Mn5Si3-type Y5Si3: theory against experiment

Density. Experiment gives 4.56 g/cm³ (X-ray) and 4.514 g/cm³ (X-ray). Calculations give 4.52 g/cm³ with revTPSS, 4.43 g/cm³ with r²SCAN, 4.47 g/cm³ with r²SCAN+rVV10 and 4.45 g/cm³ with GGA-PBE.

Band gap. Experiment gives 0 eV (a metal, no gap). Calculations give 0.00 eV with r²SCAN, 0.00 eV with GGA-PBE, 0.00 eV with GGA-PBEsol, 0.00 eV with DFT-LDA, 0.00 eV with r²SCAN+rVV10, 0.00 eV with revTPSS and 0.00 eV with TPSS.

Debye temperature. Measurements give 348 K (calorimetric, low-temperature specific heat). Calculations give 403 K with r²SCAN.

Lattice constant a. In the lab it is 8.403 Å and 8.42 Å. Calculations give 8.418 Å with rev-vdW-DF2, 8.451 Å with GGA-PBE, 8.436 Å with PBE0, 8.436 Å with HSE, 8.438 Å with MS2, 8.374 Å with GGA-PBEsol, 8.455 Å with r²SCAN, 8.307 Å with DFT-LDA, 8.495 Å with revPBE, 8.508 Å with LAK, 8.447 Å with BEEF-vdW, 8.408 Å with vdW-DF3-opt2, 8.383 Å with HSEsol and 8.419 Å with r²SCAN+D3.

Lattice constant c. Experiment gives 6.3 Å (D8_8), 6.342 Å (polycrystal, powder X-ray diffraction), 6.303 Å and 6.344 Å. Calculations give 6.434 Å with LAK, 6.375 Å with HSE, 6.377 Å with GGA-PBE, 6.394 Å with r²SCANh, 6.331 Å with rev-vdW-DF2, 6.513 Å with vdW-DF2, 6.351 Å with MS2, 6.287 Å with GGA-PBEsol, 6.399 Å with r²SCAN, 6.226 Å with DFT-LDA, 6.385 Å with SCAN, 6.354 Å with r²SCAN+D3, 6.374 Å with PBE0 and 6.371 Å with r²SCAN+rVV10.

Resistivity at 300 K. In the lab it is 102 μΩ cm (293 K). Calculations give 130 μΩ cm with r²SCAN and 132.1 μΩ cm with phonons alone in r²SCAN, at 300 K.

Heat capacity at 300 K. Experiment gives 187.1 J/(mol K) (heat capacity, 293.8 K). Calculations give 192.8 J/(K mol Y5Si3) with r²SCAN.